Reported measurements

SrBr2(H2O)6 (P321, 21 atoms per cell) by measurement -> cell volume V 244 Å³
ThMn2Ge2 (I4/mmm, 10 atoms per cell, X-ray powder diffraction) by measurement -> cell volume V 182 Å³
Ce3Ru4Al12 (Gd3Ru4Al12 type, P63/mmc, Z = 2, powder, XRD Rietveld refinement) by measurement -> cell volume V 652 Å³
B6H10N (Fm-3, Z = 8, diffraction) by measurement -> cell volume V 1290 Å³
C7H4Cl2O (P21, Z = 2, 120 K, diffraction) by measurement -> cell volume V 352 Å³
Bi2O3 (β, P-421c, Z = 4) by measurement -> cell volume V 338 Å³
MnGa2O4 (Fd-3m, 56 atoms per cell, powder diffraction) by measurement -> cell volume V 604 Å³
NpSi (Pnma, Z = 4, diffraction) by measurement -> cell volume V 170 Å³
BP (zincblende, F-43m, 8 atoms per cell) by measurement -> cell volume V 92 Å³
CeRhAl4Si2 (P4/mmm, 8 atoms per cell, single crystal, 295 K, single-crystal X-ray diffraction) by measurement -> cell volume V 144 Å³
CdC2N4H8S2Cl2 (Pmn21, 38 atoms per cell, 293 K, diffraction) by measurement -> cell volume V 499 Å³
K3Sb (Fm-3m, 16 atoms per cell, powder) by measurement -> cell volume V 613 Å³
ZnC12O10N10H12S2 (P-1, 47 atoms per cell, 293 K, diffraction) by measurement -> cell volume V 516 Å³
Zr5Re24 (I-43m, 58 atoms per cell, diffraction) by measurement -> cell volume V 897 Å³
C10H8CdI2N2 (Cmmm, 46 atoms per cell, 210 K, diffraction) by measurement -> cell volume V 646 Å³
C7H5ClN2O2 (P-1, Z = 2, 298 K, diffraction) by measurement -> cell volume V 410 Å³